First-principles data

According to r2SCAN meta-GGA, Si4ON4 in Pmm2 has a net magnetization of 0.0 μB per atom.

At the r2SCAN meta-GGA level, Sn<sub>2</sub>Ni<sub>2</sub>Lu in No. 11 shows a density of 9.42 g/cm3, a formation energy ΔE<sub>cp</sub> relative to the most competing phases of 73 meV per atom, a cohesive energy E<sub>c</sub> of 4.44 eV atom⁻¹ and a density of states at the Fermi level of 0.47 per eV per atom.

At the GFN1-xTB (tight binding) level, InP (under uniaxial strain of -0.75% in the [001] direction) shows a volume of 27 A^3/atom. In the lab, unstrained InP (F-43m) shows a volume of 25.41 Å³/atom (diffraction).

According to r2SCAN meta-GGA, Pt<sub>2</sub>Pd<sub>2</sub>Gd in No. 65 has a density of 14.86 g/cm3, a cohesive energy E<sub>c</sub> of 5.48 eV atom⁻¹ and a density of states at the Fermi level of 0.63 per eV per atom.

At the r2SCAN+rVV10 level, MgAs<sub>4</sub> in No. 14 shows a density of 4.66 g/cm3, a formation energy ΔE<sub>cp</sub> relative to the most competing phases of -39 meV per atom and a cohesive energy E<sub>c</sub> of 3.11 eV atom⁻¹. In the lab, MgAs4 (P41212) shows a density of 4.62 g/cm³.

According to DFT (PBE), RhRu<sub>3</sub> in No. 187 has a mean density of states in a window of roughly ±0.2 eV centred on E<sub>F</sub> of 0.820 states/eV per atom and an avg. Fermi velocity v<sub>F</sub> of 5.520 10⁵ m/s.

According to DFT (PBE), Pd<sub>3</sub>FeSrC in No. 62 has a largest local magnetic moment (spin contribution) of 2.530 Bohr magnetons.

At the PBE0 level, Hf<sub>3</sub>O<sub>4</sub>F<sub>4</sub> in No. 65 shows a net magnetization of 0.0 μB per atom.

According to r2SCANh, NaZn4AsP2 in R-3m has a net magnetization of 0.0 μB per atom.

According to PET-OMAD-S (machine-learned potential), Ti4FeRe3 in Im-3m has a bulk modulus B of 212 GPa.

According to PET-OMAD-S (machine-learned potential), Cu<sub>2</sub>AgRu in No. 156 has a lowest zone-centre optic mode frequency (negative when imaginary) of 62.72 cm^-1.

At the r2SCAN+rVV10 level, rutile GeO<sub>2</sub> in No. 136 shows a bulk modulus B of 259 GPa. Measurements on it find a bulk modulus of 257.6 GPa (rutile structure, 298 K, adiabatic).